Computed values

r2SCAN+rVV10 shifted to the HSE06 gap gives LuBr3 in C2/m an energy at which direct absorption first reaches 1 per micrometre of 5.46 eV, a theoretical optical absorption onset relative to E_g of 0.42 eV, an energy at which direct absorption first reaches 10 per micrometre of 5.69 eV, a direct-transition absorption coefficient α(589 nm) of 0.00 per μm and an ideal solar cell efficiency for a 0.5 μm thick absorber with direct absorption only of 0.0 %. PBEsol gives BaTa2O6 in P-31m (remark: without LO-TO splitting) a highest-frequency Γ mode without LO–TO splitting of 759 cm⁻¹. r²SCAN predicts that Ac2OS2 in P21/c has a formation energy per atom of -2.99 eV atom⁻¹. r2SCAN+rVV10 predicts that Al-Si-O-N glass (cation ratio Al:Si = 56:44, N/(N+O) = 0.5) (remark: a learned potential made the glass) has a harmonic c_V at 500 K of 0.987 kJ/(kg K) and a harmonic c_V at 600 K of 1.05 kJ/(kg K). r²SCAN predicts that ErAgW2O8 in C2/m (at 600 K) has a third-order force as a percentage of the second-order force for classical thermal displacements of 20, a percentage contribution of four-phonon processes to the scattering of heat-carrying phonons of 19 and a percent of lattice heat conduction due to interband phonon tunneling of 46. r²SCAN predicts that Y2Ni4CuP3 in P-4m2 has a plasma energy of 3.66 eV, a Fermi velocity v_F (rms) of 3.97 ×10⁵ m/s, a λ × ρ_0 of 15.7 ×10⁻¹⁶ Ω m², a minimum unscreened plasma frequency of 2.46 eV, a maximum plasma frequency of 4.13 eV and a ρ × λ (best axis) of 12.3 ×10⁻¹⁶ Ω m². r²SCAN gives Mg17IrZn11 in Cm a maximum ρλ over the transport axes of 21.2 ×10⁻¹⁶ Ω m². r2SCAN+rVV10 gives Pb4La2O7 in P-1 a formation energy relative to the convex hull of 0.0 meV per atom, an E_coh of 5.38 eV atom⁻¹, a D_calc of 8.01 g/cm^3 and a formation energy E_f calculated with spin–orbit coupling (SOC) of -2.174 eV atom⁻¹. r2SCAN+rVV10 predicts that Ba2Nb5O9(001) [P4/mmm] deposited on Ga2Te5(121) [I4/m] (remark: this method failed a lab check: work of separation) has an ideal work of separation (W_sep) of 1.12 J m⁻². r²SCAN gives CrRu2 in Cm a cell volume per atom of 13.4 A^3/atom. r2SCAN+rVV10 shifted to the HSE06 gap gives Li3UTe4 in P2/c a n(589 nm) at 30° from c of 2.68, a refractive index along the b axis at 589 nm of 2.64 and a refractive index at 589 nm for light polarized at 10° to a of 2.89. HSE06+D3(BJ) gives Zr3Se5Te in R3 (-3% biaxial strain in the (0001) plane) (remark: doubtful) a theoretical minimum direct band gap of 1.321 eV. PBEsol gives ZrPd2Mg in P63/mmc an electronic DOS in a window of about ±0.2 eV centered on the Fermi energy of 0.641 states/eV per atom, a Hill-averaged shear modulus G_H of 41.98 GPa, an aggregate Young's modulus Y (VRH) of 113.9 GPa, a C11 of 187.6 GPa, a C12 of 98.92 GPa and a C13 of 98.20 GPa. r2SCAN+U gives Rb2CrSnF6 in C2/m a formation energy relative to the convex hull of 160 meV per atom, a D_calc of 4.29 g/cm^3 and a formation energy E_f calculated with spin–orbit coupling (SOC) of -2.703 eV atom⁻¹. r2SCAN+rVV10 gives C8H7Cl2N3S in P-1 a formation energy relative to the convex hull of 317 meV per atom, an E_coh of 4.72 eV atom⁻¹ and a D_calc of 1.65 g/cm^3. PBEsol predicts that ZnInPO in Pmc21 (-0.75% uniaxial strain along [100]) has a cell volume per atom of 17.6 A^3/atom. r2SCAN+rVV10 predicts that TlAg2TeBr8 in P2/m has an average QTAIM charge of Tl of 0.83 e, an average QTAIM charge of Ag of 0.57 e, an average QTAIM charge of Te of 1.37 e and an average QTAIM charge of Br of -0.42 e. r²SCAN predicts that Li3NbS3Te in R3m (-1% biaxial strain in the (0001) plane) has a cell volume per atom of 29.3 A^3/atom. r²SCAN predicts that YCoIrSi2 in I-4m2 has a bulk elastic modulus of 171 GPa. BEEF-vdW predicts that 1T-PtS2 (remark: doubtful: it relaxed to a cell whose proportions differ from the given one's by over 8%) has a cell volume per atom of 21.6 A^3/atom. Experimentally, PtS2 (P-3m1) has a volume of 18.26 Å³/atom (diffraction). r²SCAN predicts that GdRu3B2 in P6/mmm has a modulus of rigidity of 99.9 GPa, a Young's modulus (Y) of 262 GPa, a ν of 0.31, a D_calc of 10.1 g/cm^3, a hydrostatic bulk modulus of 230 GPa and a universal anisotropy factor A_U of 0.22. r²SCAN gives Ti5Rh in Cmmm a maximum ρλ over the transport axes of 20.5 ×10⁻¹⁶ Ω m². r2SCAN+rVV10 gives Fm-3m Pt(100) on P213 CoSi(100) an ideal work of separation (W_sep) of 4.38 J m⁻², a minimum atom–atom distance between film and substrate of 2.26 Å and a work function difference (Pt minus CoSi) of 1.23 eV. HSE06 gives a (101)-oriented surface of Sr4Bi2O in I4/mmm (terminated by half a plane of SrO, with Sr beneath, from the bulk band edges) a surface ionisation energy of 2.65 eV.